First-principles data

Tl₂SeCl₄Br₂ (space group #139), -1.5% biaxial strain in the (001) plane
functional: PBEsol
volume: 27 Å³ per atom

ZrIrSn (space group #190)
functional: HSEsol
volume: 19 Å³ per atom
experimental value: ZrIrSn (P-62m): volume 18.88 Å³/atom (diffraction)

WRu₄Al₃ (space group #139)
functional: r²SCAN
volume: 14 Å³ per atom

Cd₆SeSTe₄ (space group #5)
functional: LDA
remark: doubtful: this method may have relaxed the cell to another structure than the given one
volume: 26 Å³ per atom

La₂YInN (space group #123)
functional: r²SCAN
volume: 26 Å³ per atom

Ac₃ONSe₂ (space group #12)
functional: r2SCAN+rVV10
volume: 26 Å³ per atom

Ta₉WGa₆C₂ (space group #149)
functional: r²SCAN
volume: 15 Å³ per atom

C₉H₇AgBF₄N₇ (space group #11)
functional: r2SCAN+rVV10
volume: 10 Å³ per atom